First-principles data

| compound | symmetry | case | functional | remark | result | expt. |
|---|---|---|---|---|---|---|
| K2Y2NpO6 | C2/m | - | r2SCAN meta-GGA | - | magnetization M 0.00 Bohr magnetons per atom | - |
| Zr3Hf7 | Immm | - | r2SCAN meta-GGA | - | worst-axis ρ_0λ 15.7 ×10⁻¹⁶ Ω m² | - |
| Ca3YZr2As6 | C2/m | - | r2SCAN meta-GGA | - | ΔE_f -1.43 eV atom⁻¹ | - |
| GaAg2BS4 | I-4 | - | PET-OMAD-S (machine-learned potential) | - | atomic volume 18.3 Å³/atom | - |
| Sn2NiMg8 | Immm | - | r2SCAN meta-GGA | - | lightness in the CIE L*a*b* color space 87; colour parameter a* -1; CIE b* -1; C* (CIELAB color) 1 | - |
| Zn4AuIr2 | Cmmm | - | r2SCAN meta-GGA | - | D(E_F) with spin-orbit interaction 0.28 per eV per atom | - |
| Rb3Pb4F12 | Im-3 | - | r2SCAN meta-GGA | - | lightness in the CIE L*a*b* color space 21; colour parameter a* -2; CIE b* -10; C* (CIELAB color) 10 | - |
| SnSr2O2Se2 | C2/m | electron carriers | HSE06 + spin-orbit coupling | - | largest ratio of power factor to scattering time at 300 K 14 ×10¹⁰ W/(m K² s); largest ratio of power factor to scattering time at 600 K 37 ×10¹⁰ W/(m K² s); largest ratio of power factor to scattering time at 900 K 58 ×10¹⁰ W/(m K² s) | - |
| keutschite (Cu2AgAsS4) | - | strontium on the silver site (Sr(Ag)) | r2SCAN with HSE06 band edges | - | (+1/0) charge transition level above the VBM 1.18 eV; (+1/0) charge transition level below the CBM 0.01 eV | - |
| Heusler Co2MnSi | Fm-3m | - | r2SCAN meta-GGA | - | avg. Bader charge (Co) -0.38 e; avg. Bader charge (Mn) 0.62 e; avg. Bader charge (Si) 0.14 e | - |
| Ge2Bi3SbTe8 | Cm | - | r2SCAN+rVV10 | - | directional harmonic mean hole mass ⟨1/m_h*⟩⁻¹ 0.406 m_e | - |
| MoO2(10-1) (P21/c) on top of SrTa2O6(100) (Pnma) | - | - | r2SCAN+rVV10 | - | minimum interfacial distance 1.95 Å; interface dipole Δ 2.08 eV | - |
| C3H9IPb | P21/m | - | r2SCAN+D3(BJ) | - | ΔE_f -0.14 eV atom⁻¹ | - |
| SrY2S4 | Pnma | F on S's site, site 4c at 0.48 0.25 0.28, in the growth that favours it most | r2SCAN with HSE06 band edges | - | E_f(q = +1, E_F = E_VBM) -1.79 eV; E_f(q = 0, E_F = E_VBM) 0.94 eV | - |
| Y3Ir2PdIn3 | P-62m | - | r2SCAN meta-GGA | - | NN Pd–In separation 2.75 Å; NN Ir–In separation 2.84 Å; NN Y–Ir separation 2.99 Å | - |
| Tb3WO9B | P63 | T = 300 K | r2SCAN meta-GGA | - | third-order force as a percentage of the second-order force for classical thermal displacements 14; percent 4-phonon contribution to τ⁻¹ of heat-carrying phonons 5; wave-like tunneling share of κ_L in percent 14 | - |
| ScRuGe | P-62m | (10-10) surface, ending in Sc over Ge | r2SCAN meta-GGA | - | WF 3.95 eV | - |
| YLaO3 | C2 | - | r2SCAN meta-GGA | - | electron effective mass 0.69 m_e | - |
| WNa2F6 | P42/mnm | - | r2SCAN+U | - | effective mass of holes in the a–b plane 16 m_e; m_h* along c 21 m_e | - |
| ZnBeSe2 | P-4m2 | - | HSE06 hybrid DFT | - | calculated energy band gap 3.51 eV | - |
| TaBaF7 | Pa-3 | molybdenum on the tantalum site (Mo(Ta)) | HSE06 hybrid DFT | - | (+1/0) charge transition level above the VBM 3.80 eV; (+1/0) charge transition level below the CBM 4.26 eV; (0/-1) charge transition level above the VBM 5.18 eV; (0/-1) charge transition level below the CBM 2.88 eV | - |
| ReTb3O7 | Amm2 | T = 300 K | r2SCAN meta-GGA | - | phonon thermal conductivity along the a axis 3.4 W m⁻¹ K⁻¹; lattice thermal conductivity along [010] 2.9 W m⁻¹ K⁻¹; LTC along the c-axis 2.8 W m⁻¹ K⁻¹ | - |
| NbAs | I41md | -1.2% biaxial strain in the (100) plane | HSE06 hybrid DFT | - | calculated energy band gap 0.00 eV | unstrained NbAs (I41md): band gap 0 eV (metallic, no gap) |
| SnCa2Se4 | Cmmm | - | r2SCAN+rVV10 | - | calculated rate of change of the minimum vertical gap with the natural logarithm of volume 0.27 eV; bulk modulus 39.2 GPa | - |
| Ta7Cu3O19 (10-1) surface | P-1 | - | r2SCAN+U | perhaps lowered by a distortion | surface energy per unit area 1.31 J/m² | - |
| Ga2Cu6Ca | P4/mmm | - | r2SCAN meta-GGA | - | bare Drude plasma energy 6.26 eV; lowest unscreened intraband plasma energy over electric-field directions 5.45 eV; lowest plasmon energy ħω_pl 12.86 eV; negative of the ratio of the real to the imaginary part of the permittivity at 633 nm 1.2; solar absorptivity of the opaque material 24 %; VLT (10 nm film) 34 % | - |
| Fe2Mn3Ge3 | P63/mcm | - | r2SCAN meta-GGA | - | plasma frequency ω_p 3.12 eV; root-mean-square Fermi velocity 3.39 ×10⁵ m/s; figure of merit ρ_0λ 20.3 ×10⁻¹⁶ Ω m²; ω_p,min 2.83 eV; maximum plasma frequency 3.63 eV; ρ_0λ along the best axis 14.4 ×10⁻¹⁶ Ω m² | - |
| InSb(110) (F-43m)/Si(100) (Fd-3m) junction, lattice match 2 | - | - | r2SCAN+rVV10 with HSE06 band edges | - | barrier height for holes going from InSb to Si 0.175 eV; barrier height for electrons going from Si to InSb -0.852 eV | the interface of Si with InSb: valence band offset 0 eV (in size), conduction band offset 0.94 eV (Si's edge is the higher, (110) face, amorphous Si on InSb(110), photoemission) |
| NaYO2 | C2/c | - | r2SCAN meta-GGA | - | average Bader volume of Na 8.2 Å^3; average Bader volume of Y 12.5 Å^3; average Bader volume of O 16.8 Å^3 | - |
| Rh2Y2Sb | Immm | - | r2SCAN meta-GGA | - | calculated energy band gap 0.00 eV | - |
| CuSrF6 | C2/m | same cell size and shape as CaCuF6 | GGA-PBEsol | doubtful | electronic DOS in a window of about ±0.2 eV centered on the Fermi energy 0.504 states/eV per atom | - |
| Rh2BaSi9 | C2/c | arsenic on the silicon site (As(Si)), 4e Wyckoff site, (x, y, z) = (0, 0.75, 0.25) | r2SCAN with HSE06 band edges | further charges may be stable | (+1/0) charge transition level above the VBM 0.33 eV; (+1/0) charge transition level below the CBM 0.01 eV | - |